Computed values

1. YScAlN3 (P3m1): PET-OMAD-S (machine-learned potential) minimum optical phonon frequency ω_min at the Γ point (imaginary modes negative) 142.5 cm-1, mean linear expansion coefficient α at room temperature 9.097 ×10⁻⁶ K⁻¹, basal-plane linear expansion coefficient α_⊥ at room temperature 9.715 ×10⁻⁶ K⁻¹, linear thermal expansion coefficient parallel to the c axis at room temperature 7.860 ×10⁻⁶ K⁻¹, Grüneisen parameter at room temperature 1.880, constant-pressure heat capacity at room temperature 116.88 J/(mol K)
2. rock salt lead monoselenide (PbSe): PBEsol mean linear expansion coefficient α at room temperature 19.49 ×10⁻⁶ K⁻¹, Grüneisen parameter at room temperature 2.198, constant-pressure heat capacity at room temperature 51.04 J/(mol K), S at 298.15 K 101.44 J/(mol K) [observed: linear thermal expansion coefficient = 19.4 10⁻⁶/K (295 K), Grüneisen parameter = 2 (powder, 298 K, thermodynamic), heat capacity = 50.2 J/(mol K) (298.15 K, evaluated compilation), standard entropy = 97.9 J/(mol K) (clausthalite, 298 K)]
3. tetragonal Pt1 Si1 Th1 (I41md, #109): r2SCAN, quasi-harmonic to first order, at constant pressure, with the electrons' part, if any constant-pressure heat capacity C_p at room temperature computed with the r2SCAN functional 72.6 J/(mol K)
4. monoclinic As3 Rh1 Si3 (Cm, #8), element: Si: a learned potential, harmonic, at constant volume, on a structure that the potential relaxed and DFT didn't harmonic heat capacity at 298 K by a learned potential 149.8 J/(mol K)
5. spinel LiTi2O4 (Fd-3m, #227): PBEsol+DMFT at 600 K, paramagnetic DMFT mass enhancement 1.5, DMFT electronic specific heat coefficient per formula unit 13.1 mJ/(mol K²), largest equal-time local moment along one axis in DMFT 1.25 Bohr magnetons, largest PM-state long-lived site magnetic moment along one axis calculated with DMFT 0.2 Bohr magnetons, paramagnetic DMFT band gap 0.0 eV [observed: Sommerfeld coefficient = 19.18 mJ/(mol K²) (from 8 to 20 K, from the heat capacity, on a polycrystal)]
6. Li5NiCuSi2 (P3m1): PBEsol, harmonic ω_upper/ω_lower for the first phonon band gap (PBEsol, 1 if none) 1.04, harmonic ZPVE at the GGA-PBEsol level 53.5 meV/atom, phonon entropy at 298 K calculated with the PBEsol functional 199.8 J/(mol K)
7. Li3FeO4 (Cmmm): a learned potential, quasi-harmonic to first order, at constant pressure, on a structure that the potential relaxed and DFT didn't C_p at room temperature (MLIP) 152.0 J/(mol K)
8. tetragonal zinc(II) sulfate (ZnSO4) (I-4, #82): PBEsol minimum optical phonon frequency ω_min at the Γ point (imaginary modes negative) 99.95 cm-1, mean linear expansion coefficient α at room temperature 7.361 ×10⁻⁶ K⁻¹, Grüneisen parameter at room temperature 0.209, constant-pressure heat capacity at room temperature 99.24 J/(mol K), S at 298.15 K 122.34 J/(mol K) [observed: ZnSO4 (Pnma): heat capacity = 99.2 J/(mol K) (298 K); ZnSO4 (orthorhombic, Pnma): standard entropy = 110.5 J/(mol K) (298 K)]
9. body-centered cubic elemental lithium (Li): PET-OMAD-S (machine-learned potential) mean linear expansion coefficient α at room temperature 39.07 ×10⁻⁶ K⁻¹, Grüneisen parameter at room temperature 0.833, constant-pressure heat capacity at room temperature 23.41 J/(mol K), S at 298.15 K 28.14 J/(mol K) [observed: linear thermal expansion coefficient = 46 10⁻⁶/K (bcc, 300 K), Grüneisen parameter = 0.81, heat capacity = 23.6 J/(mol K) (bcc), standard entropy = 29.09 J/(mol K) (298 K)]
10. hexagonal thallium monoiodide (TlI) (P63/mmc, #194), temperature: 300: self-consistent phonons (a learned potential corrected by PBEsol, on DFT's structure as the potential relaxed it when warm) SCPH phonon entropy at room temperature using a machine-learned potential corrected to PBEsol 128.4 J/(mol K), SCPH phonon stabilisation temperature with an interatomic potential corrected to PBEsol 0.0 K [observed: TlI (Cmcm): standard entropy = 127.6 J/(mol K) (298 K)]
11. c-boron monophosphide (BP): PBEsol mean linear expansion coefficient α at room temperature 2.889 ×10⁻⁶ K⁻¹, Grüneisen parameter at room temperature 0.697, constant-pressure heat capacity at room temperature 29.38 J/(mol K), S at 298.15 K 19.810 J/(mol K) [observed: linear thermal expansion coefficient = 3.2 10⁻⁶/K (zinc blende, 300 K, single-crystal XRD plus neutron powder diffraction), heat capacity = 29.6 J/(mol K) (cubic), standard entropy = 27 J/(mol K)]
12. cubic ordered Sc0.25Al0.75N (Pm-3m, #221): PBEsol mean linear expansion coefficient α at room temperature 8.866 ×10⁻⁶ K⁻¹, Grüneisen parameter at room temperature 1.998, constant-pressure heat capacity at room temperature 36.04 J/(mol K), S at 298.15 K 26.72 J/(mol K)
13. hexagonal Rh12 Te1 W3 (P-6m2, #187), element: Te: a learned potential, harmonic, on a structure that the potential relaxed and DFT didn't MLIP ratio of the top to the bottom of the first phonon gap (1 if gapless) 1, MLIP zero-point energy E_ZPE 31.2 meV/atom, vibrational contribution to the entropy at T = 298 K (ML potential) 515 J/(mol K), Te phonon band center (MLIP) 128 cm-1, √⟨u²⟩ per Cartesian direction for Te at T = 298 K (machine-learned force field) 0.067 Å
14. rhombohedral Ca2 O6 Sb1 Sc1 (R3, #146): r2SCAN, harmonic, at constant volume r²SCAN-calculated harmonic lattice heat capacity C_v at 298 K 194 J/(mol K)
15. chalcopyrite zinc silicon diarsenide (ZnSiAs2) (I-42d, #122), temperature: 300: PET-OMat, anharmonic (SCPH), at 300 K, on a structure that the potential relaxed and DFT didn't equilibrium volume at room temperature (SCPH, MLIP) 22.42 Å³ per atom, vibrational entropy at 300 K by SCPH in a learned potential 124.0 J/(mol K) [observed: standard entropy = 129 J/(mol K) (298 K, integrated from measured Cp, low-temperature calorimetry)]
16. tetragonal Si4 V1 W1 (P4/mmm, #123): PET-OMAD-S (machine-learned potential) S at 298.15 K 124.08 J/(mol K)
17. delafossite CuAlO2 (R-3m), at 4 GPa: PET-OMAD-S (machine-learned potential) minimum optical phonon frequency ω_min at the Γ point (imaginary modes negative) 139.8 cm-1, mean linear expansion coefficient α at room temperature 6.016 ×10⁻⁶ K⁻¹, basal-plane linear expansion coefficient α_⊥ at room temperature 9.763 ×10⁻⁶ K⁻¹, linear thermal expansion coefficient parallel to the c axis at room temperature -1.478 ×10⁻⁶ K⁻¹, Grüneisen parameter at room temperature 1.131, constant-pressure heat capacity at room temperature 70.60 J/(mol K) [observed: CuAlO2 (delafossite, R-3m) at ambient pressure: linear thermal expansion coefficient = 11.2 10⁻⁶/K (along a, 298 to 1273 K), linear thermal expansion coefficient = 4.1 10⁻⁶/K (along c, 298 to 1273 K)]
18. 4H-zinc monosulfide (ZnS) (P63mc, #186), initial symmetry P63mc: PBEsol minimum optical phonon frequency ω_min at the Γ point (imaginary modes negative) 56.82 cm-1, mean linear expansion coefficient α at room temperature 6.468 ×10⁻⁶ K⁻¹, basal-plane linear expansion coefficient α_⊥ at room temperature 6.649 ×10⁻⁶ K⁻¹, linear thermal expansion coefficient parallel to the c axis at room temperature 6.106 ×10⁻⁶ K⁻¹, Grüneisen parameter at room temperature 0.788, constant-pressure heat capacity at room temperature 45.18 J/(mol K) [observed: ZnS (F-43m): linear thermal expansion coefficient = 6.5 10⁻⁶/K (polycrystal, CVD, treated at high temperature and pressure); ZnS (hexagonal, P63mc): linear thermal expansion coefficient = 6.5 10⁻⁶/K (in the basal plane); ZnS (phase not stated): Grüneisen parameter = 0.76 (298 K), heat capacity = 45.19 J/(mol K) (298 K); ZnS (α (hexagonal), P63mc): linear thermal expansion coefficient = 4.59 10⁻⁶/K (single crystal, along c)]
19. cubic columbium carbide (NbC): PBEsol mean linear expansion coefficient α at room temperature 5.632 ×10⁻⁶ K⁻¹, Grüneisen parameter at room temperature 1.938, constant-pressure heat capacity at room temperature 37.54 J/(mol K), S at 298.15 K 35.14 J/(mol K) [observed: linear thermal expansion coefficient = 6.7 10⁻⁶/K (fcc), heat capacity = 36.8 J/(mol K) (298 K), standard entropy = 8.38 cal/(mol K) (NaCl type, 298 K)]
20. tetragonal ordered Ge0.25Si0.75 (P-4m2, #115): PBEsol S at 298.15 K 22.63 J/(mol K)
21. tetragonal ordered Sr0.5Ca0.5O (P4/mmm, #123): LDA mean linear expansion coefficient α at room temperature 12.96 ×10⁻⁶ K⁻¹, Grüneisen parameter at room temperature 1.820, constant-pressure heat capacity at room temperature 44.52 J/(mol K), S at 298.15 K 48.52 J/(mol K)
22. rhombohedral Ac2 I1 P1 (R-3m, #166): r2SCAN, harmonic ω_upper/ω_lower of the lowest phonon gap (r2SCAN, 1 if none) 2.09, r2SCAN zero-point vibrational energy 22.1 meV/atom, vib. entropy (298 K, r2SCAN) 178.0 J/(mol K), r²SCAN-calculated harmonic lattice heat capacity C_v at 298 K 96.0 J/(mol K)
23. hexagonal WC (P-6m2): PBEsol with the coupling to phonons Sommerfeld constant γ 0.82 mJ/(mol K²) [observed: Sommerfeld coefficient = 0.79 mJ/(mol K²)]
24. tetragonal Hf1 Pd1 Ru1 Si2 (I-4m2, #119): PBEsol minimum optical phonon frequency ω_min at the Γ point (imaginary modes negative) 93.99 cm-1, mean linear expansion coefficient α at room temperature 8.322 ×10⁻⁶ K⁻¹, Grüneisen parameter at room temperature 2.054, constant-pressure heat capacity at room temperature 113.05 J/(mol K), S at 298.15 K 148.00 J/(mol K)
25. wurtzite AlP (P63mc): PBEsol minimum optical phonon frequency ω_min at the Γ point (imaginary modes negative) 99.10 cm-1, mean linear expansion coefficient α at room temperature 2.607 ×10⁻⁶ K⁻¹, basal-plane linear expansion coefficient α_⊥ at room temperature 2.724 ×10⁻⁶ K⁻¹, linear thermal expansion coefficient parallel to the c axis at room temperature 2.373 ×10⁻⁶ K⁻¹, Grüneisen parameter at room temperature 0.405, constant-pressure heat capacity at room temperature 41.36 J/(mol K) [observed: AlP (F-43m): linear thermal expansion coefficient = 4.5 10⁻⁶/K (300 K); AlP (zinc blende, F-43m): linear thermal expansion coefficient = 4.5 10⁻⁶/K; AlP (zincblende, F-43m): heat capacity = 42.2 J/(mol K)]
26. hcp elemental magnesium (Mg): PBEsol minimum optical phonon frequency ω_min at the Γ point (imaginary modes negative) 128.8 cm-1, mean linear expansion coefficient α at room temperature 22.91 ×10⁻⁶ K⁻¹, linear thermal expansion coefficient parallel to the c axis at room temperature 24.90 ×10⁻⁶ K⁻¹, Grüneisen parameter at room temperature 1.489, constant-pressure heat capacity at room temperature 24.47 J/(mol K), S at 298.15 K 31.50 J/(mol K) [observed: linear thermal expansion coefficient = 27.1 10⁻⁶/K (hcp, 293 to 473 K), linear thermal expansion coefficient = 26 10⁻⁶/K (along c, 293 K), Grüneisen parameter = 1.42, heat capacity = 24.79 J/(mol K), standard entropy = 7.77 cal/(mol K) (298 K, heat capacity integration)]
27. rock salt scandium monocarbide: PBEsol with the coupling to phonons Sommerfeld constant γ 5.12 mJ/(mol K²) [observed: Sommerfeld coefficient = 6 mJ/(mol K²) (low-temperature specific heat)]
28. monoclinic ordered Na0.5Li0.5VO3 (C2, #5): PET-MAD, harmonic (on a structure that the potential relaxed and DFT didn't) MLIP ratio of the top to the bottom of the first phonon gap (1 if gapless) 1.1, MLIP zero-point energy E_ZPE 69.9 meV/atom, vibrational contribution to the entropy at T = 298 K (ML potential) 107.0 J/(mol K), harmonic heat capacity at 298 K by a learned potential 93.5 J/(mol K)
29. orthorhombic lithium metaborate (LiBO2) (Pna21, #33): a learned potential, harmonic, at constant volume, on a structure that the potential relaxed and DFT didn't harmonic heat capacity at 298 K by a learned potential 51.6 J/(mol K) [observed: LiBO2 (P21/c): heat capacity = 60.37 J/(mol K) (298.15 K)]
30. r-TiAl2: PET-MAD corrected by r2SCAN, by thermodynamic integration temperature of fusion (T_fus) 1866 K, heat of fusion by a potential corrected by DFT 92.7 kJ/mol, ΔV_fus/V (interatomic potential with DFT correction) 8.5 %
31. tetragonal Ba1 Cs2 I4 (I-42d, #122): PBEsol, harmonic ω_upper/ω_lower for the first phonon band gap (PBEsol, 1 if none) 1, harmonic ZPVE at the GGA-PBEsol level 10.6 meV/atom, phonon entropy at 298 K calculated with the PBEsol functional 415.8 J/(mol K), constant-volume heat capacity at 298 K (PBEsol, harmonic approximation) 173.6 J/(mol K)
32. tetragonal S4 Sr1 W1 (I41/a, #88): PET-OMAD-S (machine-learned potential) minimum optical phonon frequency ω_min at the Γ point (imaginary modes negative) 39.86 cm-1, mean linear expansion coefficient α at room temperature 15.57 ×10⁻⁶ K⁻¹, Grüneisen parameter at room temperature 1.154, constant-pressure heat capacity at room temperature 137.76 J/(mol K), S at 298.15 K 213.48 J/(mol K)